DFT results

compound & space group & case & expt. & functional & remark & result \\
\hline
K$_4$Cu$_8$Te$_{11}$ & #12 & - & - & r2SCAN+rVV10 & - & average Bader volume of K 21.5 Å³; average Bader volume of Cu 15.2 Å³; average Bader volume of Te 36.8 Å³ \\
LaBi$_2$Sb & #123 & - & - & r2SCAN+rVV10 & - & interband imaginary permittivity ε″ at 0.5 eV 31; interband imaginary permittivity ε″ at 0.75 eV 40; interband imaginary permittivity ε″ at 1 eV 39; interband imaginary permittivity ε″ at 1.25 eV 38; interband imaginary permittivity ε″ at 1.5 eV 35; interband imaginary permittivity ε″ at 2 eV 24 \\
MoSi2-type Cr$_2$Al & - & (110) in-plane biaxial strain of +1.6%, no out-of-plane cell relaxation & - & PBEsol & without LO-TO splitting & top zone-centre optical mode 385 cm^-1 \\
InGa3N4 & Cm & V on Ga's site, site 2a at 0.5 0 0.5, in equilibrium with the phases into which the crystal would decompose & - & r2SCAN with HSE06 band edges & - & defect formation energy with E$_F$ halfway between the VBM and CBM 0.25 eV \\
TiPdAg2 & P4mm & - & - & r2SCAN & metallic, and in good metals electrons carry most of the heat & K/μ 3.13; longitudinal wave speed c$_L$ 4.32 km s⁻¹; transverse sound velocity 2.04 km s⁻¹; Debye velocity 2.30 km s⁻¹; θ$_{Debye}$ 269 K; amorphous limit of the lattice thermal conductivity 0.72 W m-1 K-1 \\
TbNb$_6$Sn$_6$ & #191 & - & - & r2SCAN & - & interband imaginary permittivity ε″ at 0.5 eV 62; interband imaginary permittivity ε″ at 0.75 eV 53; interband imaginary permittivity ε″ at 1 eV 37; interband imaginary permittivity ε″ at 1.25 eV 34; interband imaginary permittivity ε″ at 1.5 eV 29; interband imaginary permittivity ε″ at 2 eV 19 \\
ZrO$_2$ (001) (P4$_2$/nmc)/MgS (100) (Fm$\bar{3}$m) stack & - & - & - & r2SCAN+rVV10 with HSE06 band edges & - & valence band step from MgS to ZrO$_2$ -2.04 eV; conduction band step from MgS to ZrO$_2$ -0.187 eV \\
Fm-3m CoSi2(111) on Fdd2 PdF4(110) & - & - & - & r2SCAN+rVV10 & this method failed a lab check: work of separation & W$_{sep}$ 3.65 J/m^2 \\
C$_{12}$H$_{15}$ClFN & #4 & - & - & r2SCAN+rVV10 & - & formation energy from the elements -0.14 eV/atom \\
Cs$_2$AgNbS$_4$ & #70 & holes in the valence band & - & r2SCAN + spin-orbit coupling & - & maximum PF/τ at 300 K 16 ×10¹⁰ W/(m K² s); maximum PF/τ at 600 K 27 ×10¹⁰ W/(m K² s); maximum PF/τ at 900 K 35 ×10¹⁰ W/(m K² s) \\
Cu$_3$Co & #71 & - & - & EAM (force field) & without LO-TO splitting & top zone-centre optical mode 265 cm^-1 \\
CaLaPdAg & #216 & - & - & r2SCAN & - & interband imaginary permittivity ε″ at 0.5 eV 75; interband imaginary permittivity ε″ at 0.75 eV 34; interband imaginary permittivity ε″ at 1 eV 12; interband imaginary permittivity ε″ at 1.25 eV 6.5; interband imaginary permittivity ε″ at 1.5 eV 9.0; interband imaginary permittivity ε″ at 2 eV 14 \\
rutile (titanium(IV) oxide) & - & - & volume 10.40 Å³/atom (diffraction) & vdW-DF3-opt2 & - & volume 10.4 Å³/atom \\
brownmillerite Sr$_2$In$_2$O$_5$ & - & point defect H$_\text{i}$, defect formation energy minimized over growth conditions & - & r2SCAN with HSE06 band edges & - & defect formation energy with E$_F$ halfway between the VBM and CBM 0.30 eV \\
Ti2PS2 & R-3m & sheet, 1 layer & - & r2SCAN+D3(BJ) & - & mean nearest-neighbour distance 2.431 Å; thickness between the outermost atoms 5.727 Å; lattice constant a 3.438 Å \\
HgMg$_3$O$_4$ & #115 & - & - & r2SCAN & - & volume 13.1 Å³/atom \\
HfZr3O8 & I-42m & interstitial Hf & - & HSE06 & further charges may be stable & ε(4+/3+) − E$_v$ 3.86 eV; E$_c$ − ε(4+/3+) 1.98 eV; ε(3+/2+) − E$_v$ 4.00 eV; E$_c$ − ε(3+/2+) 1.84 eV; ε(2+/+) − E$_v$ 4.44 eV; E$_c$ − ε(2+/+) 1.40 eV \\
half-Heusler LiInSi & - & - & - & r2SCAN & - & conduction-band density-of-states effective mass 0.80 mₑ; electron effective density of states (Nc) at 300 K 1.8e+19 cm^-3; energy separation to the next conduction band 0.43 eV; hole eff. mass 0.17 mₑ; density of states effective mass of holes 0.70 mₑ; effective valence band density of states (300 K) 1.5e+19 cm^-3 \\
SrPtGa$_6$ & #123 & - & - & r2SCAN & - & Drude plasma energy ħΩ_p 5.36 eV; square root of the mean-square Fermi velocity 9.06 ×10⁵ m/s; ρλ 16.1 ×10⁻¹⁶ Ω m²; ω$_p$,min 3.67 eV; maximum plasma frequency 6.03 eV; ρλ product along the best axis 12.8 ×10⁻¹⁶ Ω m² \\
Sr$_2$Pt$_4$GaAs$_3$ & #115 & - & - & r2SCAN & - & V$_{zz}$ at the Sr nucleus -1.19 ×10²¹ V/m²; asymmetry parameter of the electric field gradient at Sr 0.36; absolute value of eQV_zz/h at the strontium nucleus 8.77 MHz; position of the highest-frequency peak in the strontium NQR spectrum 1.45 MHz; V$_{zz}$ at the Ga nucleus -4.46 ×10²¹ V/m²; asymmetry parameter of the electric field gradient at Ga 0.00 \\
trizinc diborate & #2 & n-type carriers & - & HSE06 + spin-orbit coupling & - & maximum PF/τ at 300 K 2.8 ×10¹⁰ W/(m K² s); maximum PF/τ at 600 K 7.9 ×10¹⁰ W/(m K² s); maximum PF/τ at 900 K 15 ×10¹⁰ W/(m K² s) \\
K$_3$Cu$_3$Th$_2$S$_7$ & #63 & - & optical gap 2.49 eV (at an unstated temperature, by optical spectroscopy) & RPBE & - & calculated energy gap 1.51 eV \\
MnInZrTe$_3$ & #63 & - & - & r2SCAN+rVV10 & - & average QTAIM charge of Mn 0.76 e; average QTAIM charge of In 0.58 e; average QTAIM charge of Zr 1.63 e; average QTAIM charge of Te -0.99 e \\
IrPd3Al4 & P4/mmm & - & - & r2SCAN & - & volume-specific absorption cross-section σ$_{abs}$/V of a small sphere in H₂O (400–700 nm) 28 μm²/μm³; volume-specific absorption cross-section σ$_{abs}$/V of a small sphere in H₂O (700–1350 nm) 5.1 μm²/μm³ \\